Calculated properties

DFT (r2SCAN) predicts that BaIn₂Al [Cmcm] has a cell volume per atom of 29.6 Å^3/atom.
DFT (r2SCAN) predicts that Ba4Au7SbF32 [P1] has a cell volume per atom of 16.8 Å^3/atom.
DFT (r2SCAN) gives RuPd4NiSi3 [Amm2] a cell volume per atom of 13.5 Å^3/atom.
DFT (r2SCAN) predicts that a random alloy of Ba₃V₀.₂Nb₁.₈O₈ [R3̄m] has a cell volume per atom of 17.3 Å^3/atom.
HSE06+D3 gives B2 YRh a cell volume per atom of 18.8 Å^3/atom. Experimentally, it has a volume of 19.77 Å³/atom (diffraction).
DFT-PBEsol gives RaPtBr₂Cl₄ [C2] a cell volume per atom of 27.7 Å^3/atom.
r2SCAN+D4 gives cubic cadmium fluoride a cell volume per atom of 12.9 Å^3/atom. In experiments on it, the volume is 13.03 Å³/atom (diffraction).
DFT (r2SCAN) predicts that CaAu₂In [I4/mmm] has a cell volume per atom of 21.3 Å^3/atom.
DFT (r2SCAN) predicts that Sc₄Nb₂C₃Bi₃ [C2/c] has a cell volume per atom of 17.9 Å^3/atom.
r2SCAN+rVV10 gives Nb4H3S8 [P-6m2] a cell volume per atom of 16.1 Å^3/atom.
r2SCAN+rVV10 predicts that HgAsP [Pna2₁] has a cell volume per atom of 24.7 Å^3/atom.
DFT (r2SCAN) gives Cu2SnS3 [Imm2] (-1% biaxial strain in the (001) plane) a cell volume per atom of 19.8 Å^3/atom. As measured, unstrained Cu2SnS3 (Cc) has a volume of 20.11 Å³/atom (diffraction).
DFT (r2SCAN) gives La3NbO7 [Cmcm] a cell volume per atom of 15.0 Å^3/atom. In the lab, it shows a volume of 15.01 Å³/atom (diffraction).
PET-OMat-S (machine-learned potential) predicts that LaOsGe3 [I4mm] has a cell volume per atom of 20.6 Å^3/atom.
DFT-PBEsol predicts that AgPbSeF [P4/nmm] ((001) biaxial strain, ε = +1%) has a cell volume per atom of 19.6 Å^3/atom.
DFT (r2SCAN) gives SrAg₂Sn₃ [P6/mmm] a cell volume per atom of 26.3 Å^3/atom.
hybrid DFT (HSE06) predicts that Zr6InAl [Pm-3] has a cell volume per atom of 21.8 Å^3/atom.
r2SCAN+rVV10 gives BaNi4Bi12 [Im-3] a cell volume per atom of 26.5 Å^3/atom.
r2SCAN+rVV10 predicts that Ba₂FeSe₃ [Pnma] has a cell volume per atom of 29.4 Å^3/atom.
r2SCAN+U predicts that MgCoMn₃O₈ [R3̄m] has a cell volume per atom of 11.0 Å^3/atom.
DFT (r2SCAN) gives LiHfGe₂ [P4/nmm] a cell volume per atom of 16.9 Å^3/atom.
DFT-PBEsol predicts that Ba₂AuP [R3̄m] has a cell volume per atom of 34.9 Å^3/atom.
DFT-PBEsol predicts that In3GaP3As [Pm] (-2.25% biaxial strain in the (001) plane) has a cell volume per atom of 23.9 Å^3/atom.
DFT (r2SCAN) predicts that CePdGa [Pnma] has a cell volume per atom of 20.9 Å^3/atom.
CHGNet 0.3.0 (machine-learned potential) gives Sr₂CoZnO₂S₂ [P3m1] a cell volume per atom of 19.2 Å^3/atom.
optB86b-vdW gives NbMoCN [R3m] (at 2.5 GPa) a cell volume per atom of 10.8 Å^3/atom.
rev-vdW-DF2 predicts that Al₂TeSe [R3m] has a cell volume per atom of 28.3 Å^3/atom.
PET-OMat-S (machine-learned potential) predicts that Rb₂PbCl₆ (rubidium hexachloroplumbate) [P3̄m1] has a cell volume per atom of 33.5 Å^3/atom. Experiment gives Rb2PbCl6 (Fm-3m) a volume of 29.46 Å³/atom (diffraction).
r2SCAN+rVV10 predicts that In₄SnSe₈ [R3m] has a cell volume per atom of 26.9 Å^3/atom.
BEEF-vdW gives BaPd₂Ga [R3̄m] a cell volume per atom of 24.5 Å^3/atom.
DFT (r2SCAN) gives a random alloy of Co₂MnSi₀.₅Sn₀.₅ [Fm3̄m] a cell volume per atom of 12.0 Å^3/atom.
r2SCAN+rVV10 gives EuSn₂O₂(OH)₂ [P2₁] a cell volume per atom of 14.7 Å^3/atom.